Formula & Symmetry & System & measured & Method & Remark & Result \\
\hline
AlAuB$_{4}$ & P6/mmm & at 3 GPa & - & MN12-L & - & density of states within about 0.2 eV of the Fermi level 0.130 states/eV per atom \\
AgCuGeHgS$_{4}$ & I$\bar{4}$ & nickel substituting for copper, 1 in 4 & - & GGA-PBEsol & - & net spin moment of the cell 0.962 μB; largest spin moment on one atom 0.590 μB \\
Br$_{8}$Fe$_{2}$KPd & Cm & - & - & r²SCAN+U+rVV10 shifted to the HSE06 gap & - & refractive index at long wavelengths 2.19; electronic permittivity 4.81; refractive index at 589 nm 2.19; birefringence at long wavelengths 0.052; birefringence at 589 nm 0.222; onset of direct absorption at 1 per μm 1.45 eV \\
PdCuSn4 & I4/mcm & - & - & r²SCAN & - & mean Bader basin volume (Pd) 19.1 Å³; mean Bader basin volume (Cu) 15.2 Å³; mean Bader basin volume (Sn) 23.3 Å³ \\
Ba$_{2}$PtSb$_{2}$Zn & Amm2 & - & - & MACE-MPA-0 (machine-learned potential) & - & highest zone-centre vibration of the computed cell 165.4 cm⁻¹ \\
Bi$_{5}$Ca$_{8}$I & I$\bar{4}$ & - & - & r²SCAN+rVV10 & - & mean Bader charge (Ca) 1.38 e; mean Bader charge (Bi) -2.01 e; mean Bader charge (I) -0.96 e \\
Y6AuIn5 & Cmmm & - & - & r²SCAN & - & absorption of a small sphere in water (400 to 700 nm) 15 μm²/μm³; absorption of a small sphere in water (700 to 1350 nm) 4.1 μm²/μm³ \\
Al$_{2}$Cu$_{2}$La & I4/mmm & - & - & r²SCAN & - & plasma frequency 5.12 eV; rms Fermi velocity 5.78 ×10⁵ m/s; resistivity times mean free path 11.7 ×10⁻¹⁶ Ω m²; lowest plasma frequency 5.08 eV; highest plasma frequency 5.19 eV; resistivity times mean free path along best axis 11.5 ×10⁻¹⁶ Ω m² \\
CoRu$_{3}$ & P$\bar{6}$m2 & - & - & r²SCAN & - & density 11.61 g/cm³; energy above competing phases 72 meV/atom; cohesive energy 5.83 eV/atom; states at Fermi level 0.91 per eV per atom \\
MoNb$_{2}$Ta$_{4}$W$_{5}$ & I4mm & - & - & r²SCAN+SOC & doubtful: it includes the strain energy of another functional's geometry & formation energy -0.09 eV per atom \\
Cs$_{2}$N$_{3}$Re & Cc & - & - & DD-r²SCANH with spin-orbit coupling & - & calculated band gap 3.49 eV \\
K4Li4SeSTe2 & No. 107 & - & - & PET-OMAD-S (machine-learned potential) & - & transverse speed of sound in a polycrystal 2.162 km/s; elastic Debye temperature 241.9 K \\
CaCu$_{2}$In & Pmma & - & - & r²SCAN & - & volume 19.1 Å³ per atom \\
MgTiN2 & I41/amd & - & - & HSE & - & net magnetic moment 0.00 μB per atom \\
Al$_{2}$O$_{9}$P$_{2}$Rb$_{2}$ & P$\bar{1}$ & - & - & r²SCAN & - & bulk modulus 30 GPa \\
Mn3Pb & P4mm & - & - & MACE-MPA-0 (machine-learned potential) & doubtful & shear modulus (Hill average) 40.65 GPa; Young's modulus (Hill average) 100.8 GPa; highest zone-centre vibration of the computed cell 154.6 cm⁻¹; Poisson's ratio (Hill average) 0.240; longitudinal speed of sound in a polycrystal 3.530 km/s; transverse speed of sound in a polycrystal 2.065 km/s \\
F$_{6}$PuRb$_{3}$ & C2 & - & - & r²SCAN & - & sizes of spin moments (with spin-orbit coupling, Pu) 4.21 μB; net spin moment (with spin-orbit coupling) 4.86 μB per formula unit \\
F$_{6}$Fr$_{2}$Ge & P$\bar{3}$m1 & - & - & r²SCAN & - & hole mass (in the ab plane) 19 m_e; hole mass (along c) 32 m_e \\
CsRbMoO4 & P21/m & - & - & r²SCAN & - & energy above hull 26 meV/atom; cohesive energy 4.89 eV/atom; density 4.17 g/cm³ \\
FeIrPdRh & P4mm & - & - & r²SCAN & - & plasma frequency 3.83 eV; rms Fermi velocity 2.70 ×10⁵ m/s; resistivity times mean free path 10.1 ×10⁻¹⁶ Ω m²; lowest plasma frequency 2.39 eV; highest plasma frequency 4.37 eV; resistivity times mean free path along best axis 7.91 ×10⁻¹⁶ Ω m² \\
Li2Nd2Si3 & Cmcm & - & - & r²SCAN & - & elastic constant (C44) 45.1 GPa; elastic constant (C55) 71.0 GPa; elastic constant (C66) 58.6 GPa \\
Mg$_{2}$O$_{3}$V & Immm & at 300 K & - & r²SCAN+U & - & frequency below which heat is carried (50%) 133 cm-1; frequency below which heat is carried (90%) 315 cm-1 \\
CaSc3Se4 & P4/mmm & - & - & r²SCAN & - & states at the Fermi level 0.52 per eV per atom \\
Ag$_{6}$BiSn & P$\bar{6}$m2 & - & - & r²SCAN & - & field gradient Vzz (Bi) -12.4 ×10²¹ V/m²; field gradient's asymmetry (Bi) 0.00; quadrupole coupling size (Bi) 127 MHz; highest NQR line (Bi) 21.1 MHz \\
In4Bi5 & C2/m & - & - & r²SCAN+rVV10 & - & reflectance (450 nm) 89 %; reflectance (550 nm) 89 %; reflectance (633 nm) 89 %; reflectance (650 nm) 89 % \\
Ba3Sr4O7 & Immm & - & - & r²SCAN & - & mean Bader charge (Ba) 1.46 e; mean Bader charge (Sr) 1.55 e; mean Bader charge (O) -1.51 e \\
Co$_{5}$NbNiTi & Pmm2 & - & - & GGA-PBEsol & - & calculated band gap 0.00 eV \\
Ni$_{2}$Sb$_{3}$Te & Pm & - & - & r²SCAN & - & plasma frequency 4.28 eV; rms Fermi velocity 5.99 ×10⁵ m/s; resistivity times mean free path 16.9 ×10⁻¹⁶ Ω m²; lowest plasma frequency 3.96 eV; highest plasma frequency 4.57 eV; resistivity times mean free path along best axis 14.9 ×10⁻¹⁶ Ω m² \\
AsFO & Cc & at 4 GPa & - & HSE06+D3 & doubtful & hole mass (harmonic mean over directions) 1.659 m_e \\
ThSi2-type BaGe$_{2}$ & - & - & volume 27.93 Å³/atom (diffraction) & WC & - & volume 27.7 Å³ per atom \\
Ba$_{4}$NpSe$_{6}$ & R$\bar{3}$c & Mössbauer hyperfine parameters of 237Np & - & r²SCAN+rVV10 & - & isomer shift against NpAl2 (Np) 0.00 mm/s \\
F$_{6}$LiPuV & P$\bar{3}$1c & - & - & HSE & - & calculated band gap 2.68 eV \\